DFT results

r²SCAN, harmonic run on NaGaSnS4 (I-4) finished: lowest optical phonon at Γ (negative if imaginary) by r2SCAN = 85 cm⁻¹, highest phonon at Γ without the LO shift by r2SCAN = 369 cm⁻¹, lowest phonon among the waves that double the cell (negative if imaginary) by r2SCAN = 13 cm⁻¹, most imaginary phonon (negative, or 0 if there is none) by r2SCAN = 0 cm⁻¹, top of the phonon spectrum by r2SCAN = 396 cm⁻¹, mean phonon frequency by r2SCAN = 201 cm⁻¹
r²SCAN, harmonic run on Ru₂Ta₃ (No. 166) finished: lowest optical phonon at Γ (negative if imaginary) by r2SCAN = 81 cm⁻¹, highest phonon at Γ without the LO shift by r2SCAN = 207 cm⁻¹, lowest phonon among the waves that double the cell (negative if imaginary) by r2SCAN = 43 cm⁻¹, most imaginary phonon (negative, or 0 if there is none) by r2SCAN = 0 cm⁻¹, top of the phonon spectrum by r2SCAN = 212 cm⁻¹, mean phonon frequency by r2SCAN = 146 cm⁻¹
r²SCAN, harmonic run on Nb₄N₅ (No. 87) finished: lowest optical phonon at Γ (negative if imaginary) by r2SCAN = 126 cm⁻¹, highest phonon at Γ without the LO shift by r2SCAN = 650 cm⁻¹, lowest phonon among the waves that double the cell (negative if imaginary) by r2SCAN = 95 cm⁻¹, most imaginary phonon (negative, or 0 if there is none) by r2SCAN = 0 cm⁻¹, top of the phonon spectrum by r2SCAN = 678 cm⁻¹, mean phonon frequency by r2SCAN = 376 cm⁻¹
r²SCAN+rVV10, harmonic run on wolframite-type VInO₄ (No. 13) finished: lowest optical phonon at Γ (negative if imaginary) by r2SCAN = 88 cm⁻¹, highest phonon at Γ without the LO shift by r2SCAN = 834 cm⁻¹, lowest phonon among the waves that double the cell (negative if imaginary) by r2SCAN = -28 cm⁻¹, most imaginary phonon (negative, or 0 if there is none) by r2SCAN = -28 cm⁻¹, top of the phonon spectrum by r2SCAN = 883 cm⁻¹; vs experimental value: VInO4 (Cmcm): highest zone-centre phonon = 918 cm⁻¹ (Raman)